{"compound": "TiHgCs2S4", "space_group": "Fddd", "method": "r²SCAN+rVV10", "me*[100] [m_e]": 6.1, "effective mass of electrons along the crystallographic b axis [m_e]": 13, "electron m* (∥ c) [m_e]": 17}
{"compound": "Ca2La4Bi3N2", "space_group": "I4/mmm", "method": "r²SCAN+rVV10", "formation enthalpy [eV per atom]": -1.28}
{"compound": "Im-3m Na(110) on Imma Zn2SnO4(010) [spinel (110)]", "method": "r²SCAN+rVV10", "minimum interfacial distance [angstrom]": 2.17, "interface dipole (ID) [eV]": -1.49}
{"compound": "Cu4Sc4Se7S", "space_group": "Imm2", "method": "r2SCAN meta-GGA", "calculated VBM–CBM gap [eV]": 1.37}
{"compound": "VMo2S4", "space_group": "C2/c", "method": "r2SCAN meta-GGA", "shear modulus [GPa]": 70.4, "modulus of elasticity in tension [GPa]": 172, "Poisson ratio": 0.22, "crystallographic density Dx [g/cm³]": 5.31, "bulk modulus of elasticity [GPa]": 100, "universal anisotropy index (5G_V/GR + KV/KR − 6)": 0.23}
{"compound": "Ru5NbY2Si2", "space_group": "P4/mbm", "method": "r2SCAN meta-GGA", "unscreened Drude plasma frequency ħω_p [eV]": 2.70, "lowest bare plasma energy over all polarisations [eV]": 2.36, "position of the lowest plasmon resonance [eV]": 19.69, "solar absorptivity of the opaque material [%]": 49, "daylight transmittance of a 10 nm film [%]": 16, "width of the photon-energy range with hyperbolic dispersion [eV]": 0.00}
{"compound": "Zn4MgS5", "space_group": "I-4", "method": "r2SCAN meta-GGA", "hole effective mass (harmonic mean over directions) [m_e]": 0.459}
{"compound": "RuPtCoO6", "space_group": "P-31c", "system": "evaluated at temperature T = 600 K", "method": "r²SCAN+U", "median mean free path of heat carriers [nm]": 14, "median group velocity of heat-carrying phonons [km s⁻¹]": 2.7, "τ_median of heat-conducting phonons [ps]": 4.6}
{"compound": "Mn2NbO7P", "space_group": "Cm", "method": "r²SCAN+U", "B0 [GPa]": 113}
{"compound": "MoTaTi2", "space_group": "P4/mmm", "method": "r2SCAN meta-GGA", "crystallographic density Dx [g/cm³]": 9.277, "⟨dNN⟩ [angstrom]": 2.745, "unit cell dimension a [angstrom]": 3.147, "cell length c [angstrom]": 6.733, "average Mo-site bond length (8 nearest neighbors) [angstrom]": 2.696}
{"compound": "SnAg14Mg", "space_group": "P4/mmm", "method": "r2SCAN meta-GGA", "L*": 93, "a* value": 0.00, "b*": 7, "CIELAB chroma": 7}
{"compound": "Fr2NaGa3F12", "space_group": "R-3m", "method": "r2SCAN meta-GGA", "electron effective mass for density of states calculations [m_e]": 0.48, "conduction band effective density of states Nc at 300 K [cm^-3]": 8.4e+18, "splitting between the lowest and second-lowest conduction bands [eV]": 3.31, "effective mass of a hole (m*h) [m_e]": 16, "valence-band density-of-states effective mass [m_e]": 25, "effective valence band density of states (300 K) [cm^-3]": 3e+21}
{"compound": "AgBaNaGeSe4", "space_group": "I-4", "method": "r2SCAN meta-GGA", "hole effective mass (harmonic mean over directions) [m_e]": 1.081}
{"compound": "KMnCl2F", "space_group": "P4/mmm", "method": "HSE06 hybrid DFT", "calculated minimum direct band gap [eV]": 5.64}
{"compound": "RbSbS2", "space_group": "P-1", "system": "Sb antisite on the S site, most favourable growth environment for this defect, position 2i, (x, y, z) = (0.29, 0.38, 0.62)", "method": "r²SCAN+rVV10 with HSE06 band edges", "ΔHf (EF = E_VBM + Eg/2) [eV]": 1.51}
{"compound": "Al2NiV", "space_group": "P4/mmm", "method": "r2SCAN meta-GGA", "formation enthalpy [eV per atom]": -0.50}
{"compound": "Na2SiO3", "space_group": "Cmc2_1", "method": "r2SCAN meta-GGA", "energy above hull (E_hull) [meV per atom]": 0.0, "cohesive energy Ec [eV per atom]": 5.11, "crystallographic density Dx [g/cm³]": 2.65, "expt.": "density = 2.61 g/cm³ (orthorhombic, 293 K)"}
{"compound": "ZnAl2B28", "space_group": "P1", "method": "HSE06 + SOC", "intrinsic charge-carrier density (ni, 600 K) [cm^-3]": 8.5e+14, "intrinsic charge-carrier density (ni, 900 K) [cm^-3]": 1e+17}
{"compound": "GaCd2AgSe4", "space_group": "I-42m", "system": "Si at the Ga position", "method": "HSE06 hybrid DFT", "(1+/0) charge transition level above the VBM [eV]": 1.43, "(1+/0) charge transition level below the CBM [eV]": 0.01}
{"compound": "Pt3Pd3Rh2", "space_group": "Immm", "method": "r2SCAN meta-GGA", "magnetization M [μ_B/atom]": 0.58}
{"compound": "tungstenite (WS2)", "space_group": "P6_3/mmc", "method": "r²SCAN+D3(BJ)", "softest optical mode frequency at q = 0 (negative if unstable) [cm^-1]": 26.01, "direction-averaged lattice contribution to the thermal conductivity at 300 K [W/m·K]": 133.5, "lattice thermal conductivity κ⊥ (normal to c) at 300 K [W/m·K]": 198.4, "phonon thermal conductivity along the c-axis at 300 K [W/m·K]": 3.697, "Tr(κL)/3 at 300 K with zero isotopic mass variance [W/m·K]": 185.0, "expt.": "thermal conductivity = 53 W/(m K) (bilayer), thermal conductivity = 124 W/(m K) (in the basal plane, 295 K), thermal conductivity = 1.7 W/(m K) (along c, 295 K)"}
{"compound": "Ni12TaGe3", "space_group": "P4/mmm", "method": "r2SCAN meta-GGA", "principal EFG component Vzz at the Ta site [×10²¹ V/m²]": 5.30, "electric field gradient asymmetry η at the tantalum nucleus": 0.00, "magnitude of the Ta quadrupole coupling constant [MHz]": 406, "maximum tantalum nuclear quadrupole resonance (NQR) frequency [MHz]": 87.0}
{"compound": "monoclinic HfO2", "space_group": "P2_1/c", "system": "Si at the Hf position neighboring Y at the Hf position", "method": "HSE06 hybrid DFT", "remark": "the host may rearrange around Si_Hf–Y_Hf(+1)", "net magnetic moment of the defect with charge +1 [μB]": 2}
{"compound": "CuTlNaCl6", "space_group": "C2", "method": "r²SCAN+U+rVV10", "centre of gravity of the occupied Cl 3p states with respect to the top of the valence band [eV]": -1.54}